KTiH2S2O9 (P21/m, Z = 2, 150 K, diffraction) by measurement -> cell volume 356.3 Å³, or 11.88 Å³ per atom
HoCr2Si2 (I4/mmm, Z = 2, diffraction) by measurement -> cell volume 160.7 Å³, or 16.07 Å³ per atom
Zn2TiO4 (spinel, Fd-3m, Z = 8) by measurement -> cell volume 594.8 Å³, or 10.62 Å³ per atom
PuNi5 (CaZn5 type, P6/mmm, Z = 1) by measurement -> cell volume 81.54 Å³, or 13.59 Å³ per atom
NaWO3 (Pm-3m, 5 atoms per cell, diffraction) by measurement -> cell volume 57.51 Å³, or 11.50 Å³ per atom
K2Sr(SO4)2 (kalistrontite, R-3m, hexagonal axes, 39 atoms per cell) by measurement -> cell volume 532.5 Å³, or 13.65 Å³ per atom
YFeO3 (P63/mmc, Z = 2, Rietveld refinement of powder diffraction) by measurement -> cell volume 125.5 Å³, or 12.55 Å³ per atom
LaPd3S4 (cubic NaPt3O4 type, Pm-3n, Z = 2, single crystal, 213 K, single-crystal X-ray diffraction) by measurement -> cell volume 305.3 Å³, or 19.08 Å³ per atom
SrBNO (P21/c, Z = 12, diffraction) by measurement -> cell volume 612.4 Å³, or 12.76 Å³ per atom
La2Ni7 (Ce2Ni7 type, P63/mmc, 36 atoms per cell, X-ray powder diffraction) by measurement -> cell volume 547.5 Å³, or 15.21 Å³ per atom
CuGaS2 (I-42d, Z = 4, experimental value quoted from Hahn et al.) by measurement -> cell volume 298.6 Å³, or 18.66 Å³ per atom
YbPH5CO7 (P-1, 30 atoms per cell, 293 K, diffraction) by measurement -> cell volume 308.2 Å³, or 10.27 Å³ per atom
Nb3Ge (Cr3Si type, Pm-3n, Z = 2, Ge-rich limit of homogeneity range) by measurement -> cell volume 137.9 Å³, or 17.24 Å³ per atom
Er4Ni13C4 (Cmmm, 42 atoms per cell, diffraction) by measurement -> cell volume 540 Å³, or 12.86 Å³ per atom
SiO2 (Pnnm, Z = 36, 233 K, diffraction) by measurement -> cell volume 1951 Å³, or 18.06 Å³ per atom
NaInW2O8 (P2/c, Z = 2, diffraction) by measurement -> cell volume 294.6 Å³, or 12.27 Å³ per atom
LaMnPO (P4/nmm, 8 atoms per cell, experimental structure quoted from Simonson et al. 2012) by measurement -> cell volume 145.6 Å³, or 18.20 Å³ per atom
BaCaP2H2O8 (P21/c, 56 atoms per cell, 293 K, diffraction) by measurement -> cell volume 667.1 Å³, or 11.91 Å³ per atom
GaNi (Pm-3m, Z = 1, diffraction) by measurement -> cell volume 24.19 Å³, or 12.09 Å³ per atom
Tl3B3S10 (P-1, 32 atoms per cell, diffraction) by measurement -> cell volume 697.2 Å³, or 21.79 Å³ per atom
Zr2PbC (MAX phase, P63/mmc, Z = 2) by measurement -> cell volume 145 Å³, or 18.13 Å³ per atom
Ca2SiO4 (P21/c, 28 atoms per cell, diffraction) by measurement -> cell volume 342.7 Å³, or 12.24 Å³ per atom
C8H2Cl5N (P21/m, Z = 2, 299 K, diffraction) by measurement -> cell volume 528.2 Å³, or 16.51 Å³ per atom
MgPt3 (P4/mmm, Z = 1, diffraction) by measurement -> cell volume 56 Å³, or 14.00 Å³ per atom
NdSi2Ni2 (I4/mmm, 10 atoms per cell, diffraction) by measurement -> cell volume 155.8 Å³, or 15.58 Å³ per atom
Tb2O3 (cubic C-type (bixbyite), Ia-3, 80 atoms per cell) by measurement -> cell volume 1235 Å³, or 15.44 Å³ per atom
Ce2Zn5Pb (Cmcm, 32 atoms per cell, 200 K, diffraction) by measurement -> cell volume 692.5 Å³, or 21.64 Å³ per atom
ZnS (2H, P63mc, Z = 2) by measurement -> cell volume 78.89 Å³, or 19.72 Å³ per atom
VNi3 (D0_22, I4/mmm, 8 atoms per cell) by measurement -> cell volume 90.48 Å³, or 11.31 Å³ per atom
WB (B_g (MoB type), I41/amd, Z = 8) by measurement -> cell volume 162.7 Å³, or 10.17 Å³ per atom
Na2SnC4O8 (C2/c, Z = 4, diffraction) by measurement -> cell volume 764 Å³, or 12.73 Å³ per atom
CuBr (zinc blende, F-43m, Z = 4) by measurement -> cell volume 183.3 Å³, or 22.92 Å³ per atom